r2SCAN+rVV10 predicts that Ca$_{6}$RuSb$_{2}$ in #189 has an E$_{form}$ of -0.63 eV/atom.
r²SCAN gives La$_{2}$Ni$_{3}$As in #69 an E$_{form}$ of -0.64 eV/atom.
r²SCAN predicts that Ca$_{2}$Sc$_{7}$Ni$_{6}$Bi$_{7}$Te$_{2}$ in #119 (non-spin-polarized) has an E$_{form}$ of -0.90 eV/atom.
r²SCAN gives CaMg$_{2}$N$_{2}$ in #164 an E$_{form}$ of -0.98 eV/atom.
LDA gives Hf$_{2}$TeOH$_{2}$Br$_{2}$ in #6 (remark: doubtful: it includes the strain energy of another functional's geometry) an E$_{form}$ of -1.58 eV/atom.
Measurements on LiOH (P4/nmm) find a formation enthalpy of -487.5 kJ/mol (298 K, reaction-solution calorimetry). r2SCAN+rVV10 gives LiOH in #129 an E$_{form}$ of -1.66 eV/atom.
r²SCAN predicts that Ti$_{3}$Pb in #194 has an E$_{form}$ of -0.12 eV/atom.
r2SCAN+U gives TlFeSbF$_{6}$ in #1 an E$_{form}$ of -2.33 eV/atom.
PET-MAD-S 1.6 (machine-learned potential) gives Sc3InB2N6 in Amm2 an E$_{form}$ of -0.73 eV/atom.
r²SCAN predicts that La$_{3}$Ni$_{2}$Ge$_{4}$ in #12 has an E$_{form}$ of -0.85 eV/atom.
WC predicts that MgTaPtAu in P4/mmm (2 + 2 superlattice) (remark: doubtful: it includes the strain energy of another functional's geometry) has an E$_{form}$ of -0.52 eV/atom.
SCAN+rVV10 gives YAu in #63 an E$_{form}$ of -1.17 eV/atom.
r²SCAN predicts that RbInO$_{2}$ in #166 has an E$_{form}$ of -1.74 eV/atom.
r²SCAN predicts that IrPd$_{3}$Ge$_{2}$ in #72 has an E$_{form}$ of -0.38 eV/atom.
r²SCAN gives CaNb2Ga4 in I4/mmm an E$_{form}$ of -0.41 eV/atom.
Experimentally, Sr2CoMoO6 (I4/m) has a formation enthalpy of -2423 kJ/mol (powder, 298.15 K, drop solution calorimetry). r²SCAN predicts that double perovskite Sr2CoMoO6 in I4/m has an E$_{form}$ of -2.52 eV/atom.
PET-OMat-S (machine-learned potential) predicts that GdYIr$_{3}$Ga in #160 has an E$_{form}$ of -0.83 eV/atom.
LDA predicts that La$_{4}$SnAsTe$_{2}$ in #10 (remark: doubtful: it includes the strain energy of another functional's geometry) has an E$_{form}$ of -1.42 eV/atom.
vdW-DF3-opt2 gives HfIrAg$_{2}$ in #123 an E$_{form}$ of -0.21 eV/atom.
r²SCAN predicts that LiSrRhF6 in P312 has an E$_{form}$ of -2.94 eV/atom.
LAK gives In$_{2}$Al$_{3}$As$_{4}$Sb in #160 (remark: doubtful: it includes the strain energy of another functional's geometry) an E$_{form}$ of -0.42 eV/atom.
r²SCAN predicts that Ga$_{2}$NbO$_{5}$ in #7 has an E$_{form}$ of -2.34 eV/atom.
r²SCAN gives Ta$_{5}$VW$_{6}$ in #71 an E$_{form}$ of -0.07 eV/atom.
r2SCAN+rVV10 gives RuIrO$_{5}$ in #9 an E$_{form}$ of -0.93 eV/atom.
r2SCAN+rVV10 predicts that V2MoSe6 in Cmcm has an E$_{form}$ of -0.77 eV/atom.
r2SCAN+rVV10 gives Cu$_{2}$GeTe$_{2}$S in #44 an E$_{form}$ of -0.16 eV/atom.
r²SCAN gives CaSc$_{2}$Cu$_{3}$ in #123 an E$_{form}$ of -0.18 eV/atom.
As measured, KNO2 (phase not stated) has a formation enthalpy of -88.5 kcal/mol (298 K). AM05 predicts that KNO2 in Imm2 has an E$_{form}$ of -1.17 eV/atom.
r2SCAN+rVV10 predicts that MgPdIn$_{3}$ in #14 has an E$_{form}$ of -0.33 eV/atom.
r²SCAN predicts that Ca$_{2}$Ni$_{3}$IrGa$_{4}$ in #115 has an E$_{form}$ of -0.51 eV/atom.
In experiments on Bi2Se3 (R-3m), the formation enthalpy is -139.95 kJ/mol, or -0.2901 eV/atom. rVV10 predicts that rhombohedral Bi2Se3 in R-3m has an E$_{form}$ of -0.38 eV/atom.
r²SCAN predicts that L12 MnZn$_{3}$ has an E$_{form}$ of -0.10 eV/atom.